Calculated properties

V3AsO8 (P-421m) by r2SCAN+U → maximum on-site magnetic moment 1.19 μ_B, magnetization 0.09 T, absolute spin polarisation at the Fermi level 9 %, E(lowest non-FM order) − E(FM) -15 meV per magnetic atom
ZnCoS2 (I-42d) by r2SCAN+rVV10 → maximum on-site magnetic moment 2.24 μ_B, magnetization 0.00 T, E(lowest non-FM order) − E(FM) -120 meV per magnetic atom
VW12Pb (I4/mmm) by r2SCAN (remark: the magnetic order is undecided) → maximum on-site magnetic moment 1.45 μ_B, magnetization 0.07 T, absolute spin polarisation at the Fermi level 1 %, E(lowest non-FM order) − E(FM) 1 meV per magnetic atom
SrVO3 (P63/mmc) by r2SCAN → maximum on-site magnetic moment 0.79 μ_B, magnetization 0.19 T, absolute spin polarisation at the Fermi level 98 %, E(lowest non-FM order) − E(FM) 35 meV per magnetic atom
Cr2MnGe (Ama2) by r2SCAN → maximum on-site magnetic moment 3.15 μ_B, magnetization 0.60 T, absolute spin polarisation at the Fermi level 39 %
CoPO4 (Cc) by r2SCAN+U → maximum on-site magnetic moment 2.90 μ_B, magnetization 0.00 T, E(lowest non-FM order) − E(FM) -14 meV per magnetic atom [measured: CoPO4 (Pnma): ordered moment 3.1 μB (for Co, neutron powder diffraction)]
GaMoO2 (P2/m) by r2SCAN → maximum on-site magnetic moment 0.38 μ_B, magnetization 0.00 T, E(lowest non-FM order) − E(FM) -27 meV per magnetic atom
Nb3Fe3C (Fd-3m) by PBEsol (remark: the magnetic order is undecided) → maximum on-site magnetic moment 0.30 μ_B, magnetization 0.07 T, absolute spin polarisation at the Fermi level 32 %, E(lowest non-FM order) − E(FM) 1 meV per magnetic atom
NiAs-type MnO (P63/mmc) by r2SCAN+rVV10 → maximum on-site magnetic moment 4.11 μ_B, magnetization 0.00 T, E(lowest non-FM order) − E(FM) -213 meV per magnetic atom [measured: MnO (rocksalt with rhombohedral distortion below the Neel temperature, Fm-3m): ordered moment 4.892 μB (for Mn)]
Co3In3P4 (Pm) by r2SCAN+rVV10 (remark: the magnetic order is undecided) → maximum on-site magnetic moment 0.33 μ_B, magnetization 0.03 T, absolute spin polarisation at the Fermi level 15 %, E(lowest non-FM order) − E(FM) 0.0 meV per magnetic atom
Co3PtCu2 (P-3m1) by r2SCAN (remark: the magnetic order is undecided) → maximum on-site magnetic moment 2.05 μ_B, magnetization 0.98 T, absolute spin polarisation at the Fermi level 42 %, E(lowest non-FM order) − E(FM) 1 meV per magnetic atom
Sc3CoGe2 (Pnma) by r2SCAN (remark: the magnetic order is undecided) → maximum on-site magnetic moment 0.99 μ_B, magnetization 0.02 T, absolute spin polarisation at the Fermi level 17 %, E(lowest non-FM order) − E(FM) 1 meV per magnetic atom
Ag11Mg11Fe3AlO3F39 (P1) by r2SCAN (remark: the magnetic order is undecided) → maximum on-site magnetic moment 3.99 μ_B, E(lowest non-FM order) − E(FM) -160 meV per magnetic atom
Co3AuO6 (P2/m) by r2SCAN+U → maximum on-site magnetic moment 2.78 μ_B, magnetization 0.00 T, E(lowest non-FM order) − E(FM) -204 meV per magnetic atom
4H-SrMnO3 (P63/mmc) by r2SCAN+U → maximum on-site magnetic moment 2.51 μ_B, magnetization 0.00 T, E(lowest non-FM order) − E(FM) -71 meV per magnetic atom [measured: SrMnO3 (Pm-3m): ordered moment 2.6 μB (for Mn, 77 K, neutron diffraction)]
Magnéli phase V4O7 by r2SCAN+U → maximum on-site magnetic moment 1.43 μ_B, magnetization 0.63 T, E(lowest non-FM order) − E(FM) 6.8 meV per magnetic atom
NiCrTe4 (C2/m) by r2SCAN → maximum on-site magnetic moment 2.96 μ_B, magnetization 0.00 T, absolute spin polarisation at the Fermi level 0.00 %, E(lowest non-FM order) − E(FM) -32 meV per magnetic atom
Cu2ZnNiO5 (P1) by r2SCAN+U → maximum on-site magnetic moment 1.62 μ_B, magnetization 0.00 T, E(lowest non-FM order) − E(FM) -9 meV per magnetic atom
Sc2Ru5RhAl4 (P-3m1) by SCAN (remark: the magnetic order is undecided) → maximum on-site magnetic moment 0.12 μ_B, magnetization 0.02 T, absolute spin polarisation at the Fermi level 11 %, E(lowest non-FM order) − E(FM) -1 meV per magnetic atom
VO2(M) by r2SCAN+U → maximum on-site magnetic moment 0.78 μ_B
Ba5TbTe3 (P-1) by r2SCAN (remark: 4f moments left out) → maximum on-site magnetic moment 0.23 μ_B, magnetization 0.01 T, absolute spin polarisation at the Fermi level 15 %
Fe2TiO5 (C2/c) by HSE06 → maximum on-site magnetic moment 3.88 μ_B, magnetization 0.00 T, E(lowest non-FM order) − E(FM) -146 meV per magnetic atom
FeTiO3 (Cc) by r2SCAN+U → maximum on-site magnetic moment 3.40 μ_B, magnetization 0.00 T, E(lowest non-FM order) − E(FM) -22 meV per magnetic atom [measured: FeTiO3 (R-3): ordered moment 4 μB (for Fe, approximate, neutron diffraction)]
NiNb2O6 (P42/mnm) by HSE06 → maximum on-site magnetic moment 1.72 μ_B, magnetization 0.00 T, E(lowest non-FM order) − E(FM) -3.6 meV per magnetic atom